Within r²SCAN, the (100) surface plane of CsCl-type MgPd (Pm-3m) (outermost layer Mg, subsurface Pd) is found to have a work function of 3.10 eV.

Within r2SCAN+U, FeAl2TeO8 (Cmmm) is found to have a nearest neighbours (Fe–O) of 1.85 Å, a nearest neighbours (Al–O) of 1.86 Å and a nearest neighbours (Te–O) of 1.91 Å.

Within r²SCAN, Ca2NI (P6_3/mmc) is found to have a rms displacement along one axis at 298 K (Ca) of 0.091 Å, a rms displacement along one axis at 298 K (N) of 0.093 Å and a rms displacement along one axis at 298 K (I) of 0.096 Å.

CsLiMnCl6 (P312) was studied in r2SCAN+U+rVV10 shifted to the HSE06 gap, where its refractive index at 589 nm (across c) equals 2.11 and its refractive index at 589 nm (along c) equals 2.03.

Within r²SCAN, InAlO3 (P6_3/mmc) (temperature: 300, carriers: holes, doping: 19) is found to have a mobility of holes at 300 K by AMSET along the second-best axis of 10 cm²/(V s), a share of polar phonons in the pure crystal's scattering of holes at 300 K of 96 %, a rate at which polar phonons scatter holes in the pure crystal at 300 K of 59.2 per ps, a mobility with 10¹⁹ holes per cm³ at 300 K by AMSET of 8 cm²/(V s), a conductivity with 10¹⁹ holes per cm³ at 300 K by AMSET of 13 S/cm and a peak power factor with holes at 300 K by AMSET along the best axis of 16.4 μW/(cm K²).

NaGa4SnSb3 (P-43m) was studied in r2SCAN+rVV10, where its volume equals 27.2 Å³/atom.

Rb2CdSnTe4 (I-42m) was studied in r2SCAN with the gap of HSE06, with independent particles, where its highest principal long-wave refractive index equals 2.71 and its energy of the single oscillator that stands for its dispersion equals 4.2 eV.

Within GGA-PBEsol, LaNiGa5 (P4/mmm) is found to have a calculated band gap of 0.00 eV.

Within DD-r2SCANH, Ca3Al2O6 (tricalcium aluminate) (I4/mmm) is found to have a calculated smallest direct gap of 5.909 eV.

Within GGA-PBEsol, TiWGeSi3 (C2) is found to have a density of states within about 0.2 eV of the Fermi level of 0.382 states/eV per atom, a shear modulus (Hill average) of 122.1 GPa, a Young's modulus (Hill average) of 297.9 GPa, a Drude plasma energy (mean over directions) of 3.546 eV, a resistivity times mean free path, ρλ (mean over directions) of 18.17 10⁻¹⁶ Ω m² and a Poisson's ratio (Hill average) of 0.220.

a film of Heusler Co2FeGa (100) on tetragonal BaTiO3 (100), fit 2 was studied in r2SCAN+rVV10, where its shortest distance across equals 1.87 Å and its interface dipole equals -0.332 eV.

Within r2SCAN + spin-orbit coupling, valence-band holes in PbCdO3 (Pnma) (remark: The undoped crystal's own electrons and holes change the coefficient by 10 μV/K or more up to 10¹⁹ per cm³ at 300 K, up to 10²⁰ at 600 K and up to 10²¹ at 900 K, and the second set's often at heavier doping and lower temperature too. Those values, of which some even have their sign reversed, hang on the gap, and on giving electrons and holes the same relaxation time. r2SCAN usually makes a gap too narrow) is found to have a Seebeck coefficient at 300 K (doping 1e+18 per cm³) of -216 μV/K, a Seebeck coefficient at 300 K (doping 1e+19 per cm³) of 385 μV/K, a Seebeck coefficient at 300 K (doping 1e+20 per cm³) of 376 μV/K and a Seebeck coefficient at 300 K (doping 1e+21 per cm³) of 202 μV/K.

PtBi2 (platinum dibismuthide) (C2/m) was studied in GGA-PBEsol, where its density equals 13.49 g/cm³, its mean distance to the nearest neighbour equals 2.826 Å, its lattice constant a equals 12.81 Å, its lattice constant b equals 4.198 Å, its lattice constant c equals 5.746 Å and its β of the conventional cell equals 102.3 °. When PtBi2 (pyrite, Pa-3) is measured, the density is 13.526 g/cm³ (298 K).

Within r²SCAN, Na2LiP3O9·4H2O (P-1) is found to have a r2SCAN gap without the coupling of 5.94 eV.

Within r2SCAN+rVV10 with HSE06 band edges, tin-site lithium (LiSn) in SnTe (tin monotelluride) (Pnma) (growth conditions most conducive to defect formation) is found to have a formation energy with Fermi level in mid gap of 0.37 eV.

C8H12N4 (P-1) (+2.4% [001] uniaxial strain, lateral dimensions fixed) was studied in HSE06+D3, where its mean electron effective mass equals 3.44 m_e.

Within HSE, the (101) surface of BaCo2V2O8 (I41/acd) (ending in O (out of CoO2) over CoO (out of CoO2) and O, from the bulk band edges) is found to have a surface electron affinity of 3.02 eV.

Within r2SCAN+U, SrGeMoO5 (C2/c) is found to have a mean electron effective mass of 2.40 m_e.

Within HSEsol, the (001) surface plane of LiPoO2Br (P2_1/m) (t_film = 14.4 Å) is found to have a surface ionization energy of 6.58 eV.

α-MoB2 (P6/mmm) (-1.5% biaxial strain in the (11-20) plane) was studied in r²SCAN, where its volume equals 8.6 Å³/atom. When unstrained MoB2 (P6/mmm) is measured, the volume is 8.14 Å³/atom (diffraction).

Within r2SCAN+U, CoPtO4 (Fdd2) is found to have a volume of 9.8 Å³/atom.

Ba5Hf4S13 (I4/mmm) was studied in r2SCAN + spin-orbit coupling (remark: The undoped crystal's own electrons and holes change the coefficient by 10 μV/K or more up to 10¹⁹ per cm³ at 900 K, and the second set's often at heavier doping and lower temperature too. Those values hang on the gap, and on giving electrons and holes the same relaxation time. r2SCAN usually makes a gap too narrow. HSE06 gives these bands a gap of 1.37 eV), where its undoped Seebeck coefficient with scattering by density of states (600 K) equals -788 μV/K and its undoped Seebeck coefficient with scattering by density of states (900 K) equals -526 μV/K.

Within HSE06 with spin-orbit coupling where it matters, averaged at 300 K, over all directions, Cu2CdSiTe2S2 (C2) is found to have a mean hole mass in HSE06 of 0.41 mₑ.

Na2AgTlCl6 (R3) was studied in HSE, where its calculated band gap equals 2.34 eV.